DFT results

r²SCAN with HSE06 band edges gives an Al_{Ti} center in LN-type zinc metatitanate (remark: further charges may be stable) an unpaired electron count at charge +1 of 0.00, an unpaired electron count at charge 0 of 1 and an unpaired electron count at charge -1 of 0.00. r2SCAN predicts that Al4N3P [Cm] has a theoretical band gap of 0.77 eV. r2SCAN predicts that a neutral V_{Nd} center in NdRh2B2C [I4/mmm] (Nd-rich chemical potentials) has an E_f (unrelaxed) of 6.18 eV and a change in net magnetisation with 4f moments omitted of 0.0 μ_B. HSE06 gives MnRh2Al3 [P4/mmm] (biaxially strained by +3% in the (110) plane, cell otherwise fixed) a theoretical band gap of 0.00 eV. HISS gives HfRuIr6 [P4/mmm] a near-Fermi-level density of states (DOS, window half-width ≈ 0.2 eV) of 0.534 states/eV per atom. r²SCAN+rVV10 predicts that Li3Y2PaTe6 [C2/m] has a formation energy from the elements of -1.35 eV per atom. r²SCAN+U gives the (010) face of manganese(II) metasilicate [Pbcn] (MnO2-terminated, with Mn beneath) a vertical relaxation of surface manganese (negative towards the centre of the slab) of -0.09 Å and a vertical relaxation of surface oxygen (negative towards the centre of the slab) of 0.01 Å. r2SCAN predicts that CoRu7 [P-6m2] (at 600 K) (remark: metallic, and in good metals electrons carry most of the heat; the lattice part leaves out scattering by electrons, so may be too high) has a κph ∥ a of 8.4 W/(m K), a κ_lat (b axis) of 8.4 W/(m K) and a lattice thermal conductivity along the c axis of 12 W/(m K). r²SCAN+rVV10 predicts that the BiTeCl/MgAl2S4 vdW heterojunction has an interlayer binding energy of 10.2 meV Å⁻², a separation between the two sheets of 3.36 Å and an interface dipole of 0.0117 eV. r2SCAN predicts that Ba2RhAu [P21/m] has an interband part of Im ε(ω) at a photon energy of 3 eV of 11 and an interband part of Im ε(ω) at a photon energy of 5 eV of 3.8. r2SCAN predicts that GaMoSbO6 [P42nm] has a mass density of 6.42 g cm⁻³. r2SCAN gives MnPd9Cu2 [P4/mmm] a mean net atomic charge of Mn from Bader analysis of 0.98 e, a mean net atomic charge of Pd from Bader analysis of -0.18 e and a mean net atomic charge of Cu from Bader analysis of 0.31 e. r2SCAN predicts that thallous arsenate [P63] has a formation energy from the elements of -1.18 eV per atom. r2SCAN predicts that YNiPdSi2 [I-4m2] has a spectral width of the indefinite-permittivity range of 0.00 eV and an average interband ε₂ between 800 and 2500 nm of 28. r2SCAN predicts that TaNbW4 [P-3m1] (remark: metallic, and in good metals electrons carry most of the heat) has a Wiedemann–Franz electronic thermal conductivity at room temperature of 180 W/(m K), a bulk-to-shear modulus ratio of 2.49, a longitudinal sound velocity of 4.98 km s⁻¹, a speed of sound (transverse waves) of 2.55 km s⁻¹, a Debye velocity of 2.85 km s⁻¹, a ΘD of 334 K and a κL,min of 0.87 W/(m K). HSE06 gives NaLi3Pb2O6 [C2/m] a theoretical band gap of 2.85 eV. r²SCAN+rVV10 predicts that a-Se66Sb34 has a ρ of 5.16 g cm⁻³. HSE06 predicts that LaPd2Bi [Pmmn] has a theoretical E_gap with SO coupling of 0.00 eV. LDA predicts that LaZn2Al2 [P4/mmm] has an atomic volume of 18.7 Å^3/atom. As measured, LaZn2Al2 (I4/mmm) has a volume of 20.29 Å³/atom (diffraction). HSE06 gives In2AlPSb2 [I-4m2] a theoretical band gap of 0.89 eV. r2SCAN predicts that Ba2Ag5Al4Ge [Amm2] has a bare Drude plasma energy of 2.78 eV, a minimum unscreened ħω_p over polarizations of 2.33 eV, a lowest bulk plasmon energy of 10.10 eV, a −ε1/ε2 at 633 nm of 0.02, a percentage of solar radiation absorbed by an opaque slab of 44 % and a fraction of daylight transmitted by a 10-nm-thick film of 21 %. PBEsol predicts that Co3Ni [R-3m] (biaxially strained by +3% in the (0001) plane, cell otherwise fixed) has a theoretical band gap of 0.00 eV. HSE06 + SOC predicts that electron carriers in YBi2InO6 [P21/c] has a maximum PF/τ at room temperature of 11 ×10¹⁰ W/(m K² s), a maximum PF/τ at 600 K of 21 ×10¹⁰ W/(m K² s) and a maximum PF/τ at 900 K of 26 ×10¹⁰ W/(m K² s). r2SCAN predicts that LaPdAuZn [R3m] has an interband part of Im ε(ω) at a photon energy of 0.5 eV of 50, an interband part of Im ε(ω) at a photon energy of 0.75 eV of 43, an interband part of Im ε(ω) at a photon energy of 1 eV of 35, an interband part of Im ε(ω) at a photon energy of 1.25 eV of 23, an interband part of Im ε(ω) at a photon energy of 1.5 eV of 18 and an interband part of Im ε(ω) at a photon energy of 2 eV of 11.